First-principles data

vacancy-ordered double perovskite Cs2TeI6 by SCAN -> lattice constant a 11.829 Å; vs observed: a = 11.72 Å (cubic)
Co2Pt2Cu3 (I4mm) by r2SCAN meta-GGA -> lattice constant a 2.679 Å, lattice constant c 24.59 Å, density 13.14 g/cm³, mean distance to the nearest neighbour 2.558 Å
PbSnS2 (P4/mmm) by r2SCAN meta-GGA -> lattice constant a 4.172 Å, lattice constant c 5.896 Å, density 6.312 g/cm³, mean distance to the nearest neighbour 2.948 Å, mean distance from S to its 6 nearest neighbours 2.949 Å; vs observed: PbSnS2 (teallite, Pnma): density 6.36 g/cm³ (measured specific gravity)
CaMgZn2Al (I-4m2), -1.5% biaxial strain in the (001) plane by r2SCAN meta-GGA -> lattice constant a 4.219 Å, lattice constant c 11.38 Å, density 3.642 g/cm³, mean distance to the nearest neighbour 2.689 Å, shortest distance from Zn to its first shell of neighbours 2.451 Å, longest distance from Zn to its first shell of neighbours 2.659 Å
YSc4In3N8 (Pm), O on the N site (ON) (site 5 of 8), 1 in 16 by r2SCAN meta-GGA -> lattice constant a 5.657 Å, lattice constant b 3.263 Å, lattice constant c 10.79 Å, mean distance from the doped site to its 6 nearest neighbours 2.357 Å, change in volume per atom -0.061 %
tetragonal PdS by revPBE -> lattice constant a 6.558 Å, lattice constant c 6.708 Å; vs observed: a = 6.44, c = 6.64 Å (PdS type)
Cu3Sn (P63/mmc) by r2SCAN meta-GGA -> lattice constant a 5.522 Å, lattice constant c 4.255 Å, density 9.142 g/cm³, mean distance to the nearest neighbour 2.611 Å, shortest distance between two atoms 2.573 Å; vs observed: Cu3Sn (phase not stated): density 8.9 g/cm³ (298 K)
rock-salt ZrN (Fm-3m) by DFT (PBEsol) -> lattice constant a 4.552 Å; vs observed: a = 4.567 Å (NaCl type)
T′-La2CuO4 (I4/mmm), -1% biaxial strain in the (001) plane by r2SCAN meta-GGA -> lattice constant a 3.951 Å, lattice constant c 12.71 Å, density 6.784 g/cm³, mean distance to the nearest neighbour 2.197 Å, shortest distance from Cu to its first shell of neighbours 1.976 Å, longest distance from Cu to its first shell of neighbours 1.976 Å; vs observed: unstrained La2CuO4 (Cmce): density 7.03 g/cm³ (single crystal, annealed in N2); unstrained La2CuO4 (tetragonal, I4/mmm): a = 3.814, c = 13.15 Å (tetragonal approximation of orthorhombic structure)
Fe2Ni (Immm), -1% biaxial strain in the (010) plane by DFT (PBEsol) -> lattice constant a 2.480 Å, lattice constant b 3.436 Å, lattice constant c 7.727 Å, density 8.592 g/cm³, mean distance to the nearest neighbour 2.474 Å, shortest distance from Ni to its first shell of neighbours 2.474 Å
CsNbB2O6 (Pmn2_1) by MS2 -> lattice constant a 7.571 Å, lattice constant b 4.009 Å, lattice constant c 9.763 Å; vs observed: a = 7.527, b = 3.988, c = 9.717 Å (diffraction, on the paper's own axes)
TiTaW2Co12 (Amm2) by r2SCAN meta-GGA -> lattice constant a 5.040 Å, lattice constant b 7.127 Å, lattice constant c 10.08 Å